Formation energy: theory against experiment

sodium trimetaphosphate (NaPO3). Calculations give -2.401 eV/atom with r²SCAN. Measurements give -873 kcal/mol for (NaPO3)3, or -2.52 eV/atom (formation enthalpy, 298 K).

rock-salt TbN. Calculations give -1.727 eV/atom with MS2, -1.63 eV/atom with PBE, -1.873 eV/atom with vdW-DF-cx, -1.785 eV/atom with PBEsol, -1.942 eV/atom with r²SCAN, -1.886 eV/atom with vdW-DF3-opt2, -1.749 eV/atom with revTPSS and -1.878 eV/atom with HSEsol. Experiment gives -332 kJ/mol, or -1.72 eV/atom (formation enthalpy, rock salt).

rock-salt ScSb. Calculations give -0.99 eV/atom with PBEsol, -1.033 eV/atom with LDA, -1.13 eV/atom with r2SCAN+rVV10, -0.994 eV/atom with rev-vdW-DF2, -0.993 eV/atom with PET-OMAD-S (machine-learned potential), -1.05 eV/atom with the RPA on formation and cohesion (on PBEsol's orbitals), -0.949 eV/atom with PBE and -1.121 eV/atom with r²SCAN. Experiment gives -224 kJ/mol, or -1.161 eV/atom (formation enthalpy, 298 K, direct synthesis calorimetry).

UB4 (P4/mbm). Calculations give -0.502 eV/atom with vdW-DF-cx, -0.498 eV/atom with PBEsol, -0.483 eV/atom with BLYP, -0.512 eV/atom with PBE, -0.564 eV/atom with r²SCAN, -0.681 eV/atom with PBE0, -0.661 eV/atom with HSE06 and -0.522 eV/atom with MACE-MPA-0 (a learned potential that was trained on PBE), at its own relaxed structure and not DFT's. Measurements give -245.7 kJ/mol, or -0.5093 eV/atom (formation enthalpy, 298 K), -245.6 kJ/mol, or -0.50909 eV/atom (formation enthalpy, 298 K) and -58.7 kcal/mol, or -0.509 eV/atom (formation enthalpy, 298 K).

RbBF4 (Pnma). Calculations give -3.16 eV/atom with the RPA on formation and cohesion (on PBEsol's orbitals), -3.286 eV/atom with r2SCAN+rVV10 and -3.255 eV/atom with r²SCAN. Measurements give -1880 kJ/mol, or -3.247 eV/atom (formation enthalpy, 298.15 K, National Bureau of Standards critical evaluation of thermochemical measurements).

Li2SiF6 (P321). Calculations give -3.4 eV/atom with PET-MAD-S 1.6 (machine-learned potential), -3.408 eV/atom with r2SCAN+D3(BJ), -3.202 eV/atom with SevenNet-l3i5+D3(BJ) (machine-learned potential), -3.421 eV/atom with r2SCAN+rVV10, -3.384 eV/atom with r²SCAN, -3.168 eV/atom with PBEsol and -3.281 eV/atom with HSE06. Experiment gives -2880 kJ/mol, or -3.317 eV/atom (formation enthalpy, 298.15 K).

marcasite FeTe2 (Pnnm). Calculations give -0.023 eV/atom with HSE06, 0.005 eV/atom with r2SCANh, -0.065 eV/atom with r²SCAN, -0.266 eV/atom with PBEsol, -0.035 eV/atom with BLYP, -0.157 eV/atom with LDA, -0.038 eV/atom with PBE0 and -0.113 eV/atom with r2SCAN+D3. In the lab it is -17.2 kcal/mol, or -0.249 eV/atom (formation enthalpy, 298 K) and -17.3 kcal/mol, or -0.25 eV/atom (formation enthalpy, ε, 298 K).

NaFeO2 (Pna21). Calculations give -1.637 eV/atom with LDA, -1.81 eV/atom with r2SCAN+rVV10, -1.796 eV/atom with r²SCAN, -1.807 eV/atom with PBE0, -1.47 eV/atom with revTPSS, -1.549 eV/atom with PBE+D3, -1.513 eV/atom with PBEsol and -1.664 eV/atom with rVV10. Experiment gives -698.3 kJ/mol, or -1.809 eV/atom (formation enthalpy, orthorhombic, 298 K).

CrI2 (C2/m). Calculations give -0.569 eV/atom with r2SCAN+U+rVV10 and -0.593 eV/atom with r2SCAN+rVV10. In the lab it is -158.2 kJ/mol, or -0.5465 eV/atom (formation enthalpy, monoclinic, 298 K).

Tl5Se2Br (I4/mcm). Calculations give -0.572 eV/atom with r2SCAN+rVV10, -0.589 eV/atom with r²SCAN and -0.509 eV/atom with HSE06+D3. Measurements give -384.3 kJ/mol, or -0.4979 eV/atom (formation enthalpy, 298 K, EMF).

Ti5Ge3 (P63/mcm). Calculations give -0.658 eV/atom with BEEF-vdW, with its ensemble's spread, -0.68 eV/atom with r2SCAN-L, -0.767 eV/atom with PBEsol, -0.774 eV/atom with r2SCAN+rVV10, -0.755 eV/atom with HSE06, -0.75 eV/atom with r²SCAN, -0.776 eV/atom with LDA and -0.759 eV/atom with vdW-DF-cx. Measurements give -558.4 kJ/mol, or -0.7234 eV/atom (formation enthalpy, powder, 298 K, Knudsen effusion mass spectrometry) and -558 kJ/mol, or -0.723 eV per atom (formation enthalpy, by the third law with an estimated entropy, at 298 K, by Knudsen effusion mass spectrometry).